VSe3 (P21/m, No. 11) was studied in r²SCAN+rVV10, where its average electron effective mass equals 0.83 m_e.

Within r2SCAN meta-GGA, Ba2InGe3 (Cm) is found to have a partial DOS of Ba 5d states at E_F per eV and Ba atom of 0.49, a partial DOS of In 5s states at E_F per eV and In atom of 0.061, a partial DOS of In 5p states at E_F per eV and In atom of 0.47, a partial DOS of Ge 4s states at E_F per eV and Ge atom of 0.028 and a partial DOS of Ge 4p states at E_F per eV and Ge atom of 0.25.

Within r²SCAN+rVV10, RbAlF4 (100) grown on RbNdO2 (0001) is found to have an ideal work of separation (W_sep) of 0.423 J m-2, a smallest cross-interface atomic separation of 2.72 Å and a potential step due to the interface dipole of 1.87 eV.

inverse spinel Fe2NiO4 (Imma, No. 74) was studied in r²SCAN+U, where its K_0 equals 198 GPa. Measurements on Fe2NiO4 (Fd-3m) find a bulk modulus of 198.2 GPa.

PtMgCa (Pnma, No. 62) was studied in r2SCAN meta-GGA, where its density of states at the Fermi energy including spin-orbit interaction equals 0.35 per eV per atom and its E_coh with spin-orbit coupling equals 3.82 eV/atom.

Within DFT-LDA, IrKS2 (P-3m1, No. 164) is found to have an enthalpy of formation of -0.96 eV/atom.

alpha-BeO (+2% uniaxial strain along [1-100], other dimensions held) was studied in HSE06 hybrid DFT, where its computed minimum direct band gap equals 9.332 eV. Experimentally, unstrained BeO (wurtzite, P63mc) has a band gap of 10.6 eV.

Within r2SCAN meta-GGA, Zn4Ag3Rh (P4/mmm, No. 123) is found to have a partial DOS of Rh 4d states at E_F per eV and Rh atom of 0.40, a partial DOS of Ag 4d states at E_F per eV and Ag atom of 0.036 and a partial DOS of Zn 3d states at E_F per eV and Zn atom of 0.007.

Within r²SCAN+U, NiPtGeO6 (P-31c) (at 300 K) is found to have a heat-carrier mean free path (median) of 60 nm, a median group velocity of heat-carrying phonons of 3.0 km s⁻¹ and a median phonon lifetime (heat-carrying modes) of 19 ps.

SrIrCl6 (C2/c) was studied in r²SCAN+rVV10 (remark: without LO-TO splitting), where its top zone-centre optical mode equals 356 cm-1.

Within DFT (PBEsol), Ni4Fe3W (I4/mmm, No. 139) (at 8 GPa) is found to have a volume per atom of 10.8 Å³ per atom.

Within r2SCAN meta-GGA, Ga2Au2ScY (P-3m1, No. 164) is found to have an average Bader volume of Y of 16.0 Å^3, an average Bader volume of Sc of 11.0 Å^3, an average Bader volume of Au of 27.4 Å^3 and an average Bader volume of Ga of 17.7 Å^3.

Within r²SCAN+rVV10 and PBEsol, CuGdBaTe3 (Cmcm, No. 63) is found to have a band center of the strongest IR absorption of 114 cm-1, an integrated intensity of the strongest infrared absorption band of 245 km/mol, an infrared intensity sum of 925 km/mol and a highest infrared-active longitudinal optical mode frequency of 170 cm-1.

Within r2SCAN meta-GGA, TaSr3NaO6 (R-3c, No. 167) (at 600 K) is found to have a frequency at 50% cumulative lattice thermal conductivity for 100 nm grains of 67 cm-1 and a frequency at 90% cumulative lattice thermal conductivity for 100 nm grains of 226 cm-1.

SnZn2GeN4 (Pc, No. 7) was studied in HSE06 hybrid DFT, where its magnetic moment per atom equals 0.00 μB per atom.

Within r2SCAN meta-GGA, Ga3Ni12Mg (P4/mmm, No. 123) is found to have a magnetic moment per atom of 0.26 μB per atom.

Within r²SCAN+rVV10, amorphous silicon zirconium magnesium oxynitride (Zr/(Si+Zr+Mg) = 0.19, Mg/(Si+Zr+Mg) = 0.15, N/(N+O) = 0.35) (remark: a learned potential made the glass; this method failed its lab check; its conductivities tend to be low) is found to have a κ_AF at 600 K of 1.18 W m-1 K-1.

Ta4NiS8 (P63/mmc, No. 194) was studied in r2SCAN meta-GGA, where its nearest-neighbour Ni–S distance equals 2.42 Å and its nearest-neighbour Ta–S distance equals 2.44 Å.

Within r2SCAN meta-GGA, ZnAgLiF6 (P42nm, No. 102) is found to have a conduction-band effective mass along c of 34 m_e.

Within MPB, on r²SCAN with the gap of HSE06, ZnSrOTe (P63mc, No. 186) is found to have a minimum pitch between two waveguides at 532 nm of 589 nm.

The (011) surface of K2CdSb(SH)S3 (P-1) (ending in K over SH and S) was studied in r²SCAN+rVV10, where its surface energy γ equals 0.34 J m-2.

SnSbF6 (Fm-3m, No. 225) was studied in r2SCAN meta-GGA, where its Sb 5p electron count per atom (filled states) equals 1.0, its antimony 5p band centre (filled states only, Fermi level at zero) equals -6.91 eV, its F 2p electron count per atom (filled states) equals 5.6 and its fluorine 2p band centre (filled states only, Fermi level at zero) equals -5.92 eV.

P-62m CaAgAs(10-10) on P-3m1 Ag2BaS2(0001) was studied in r²SCAN+rVV10 with HSE06 band edges, where its valence band offset of CaAgAs with respect to Ag2BaS2 equals 1.49 eV.

α-CdSO4 was studied in r2SCAN meta-GGA, where its energy offset between the first and second valence bands equals 0.00 eV.

Within r2SCAN meta-GGA, PtRhSb2 (P-3m1, No. 164) is found to have an enthalpy of formation of -0.48 eV/atom.

Ga4NAs2Sb (I-4, No. 82) was studied in r2SCAN meta-GGA (remark: without LO-TO splitting), where its top zone-centre optical mode equals 512 cm-1.

Ni3BaS3 (P63/m, No. 176) was studied in r2SCAN meta-GGA, where its magnitude of the Ni quadrupole coupling constant equals 18.6 MHz, its frequency of the uppermost Ni NQR line equals 9.55 MHz, its V_zz(S) equals -6.69 ×10²¹ V/m², its η_Q(S) equals 0.16, its magnitude of the S quadrupole coupling constant equals 11.2 MHz and its frequency of the uppermost S NQR line equals 5.64 MHz.

Within r²SCAN+rVV10, NbSeS (R3m, No. 160) is found to have a maximum local spin magnetic moment μ_spin within a sphere of 0.45 μ_B.

Cr3Rh4Ir (I4/mmm) was studied in r²SCAN with spin–orbit coupling, where its MAE per unit volume equals -3.61 MJ/m³ and its magnetic anisotropy energy (MAE) equals -0.82 meV per magnetic atom.

Within PET-OMat-S (machine-learned potential), IrNi3Ge2 (P3m1) is found to have a K_0 of 173 GPa.

Within HSE06 hybrid DFT, Mo2MgAg4Te8O24 (P1, No. 1) is found to have a magnitude of the largest Mo magnetic moment within atomic spheres of 0.42 μ_B.

Within DFT-LDA, IrO2 (P42/mnm, No. 136) (-1% uniaxial strain along [110]) is found to have a volume per atom of 10.4 Å³ per atom. In the lab, unstrained IrO2 (P42/mnm) shows a volume of 10.68 Å³/atom (diffraction).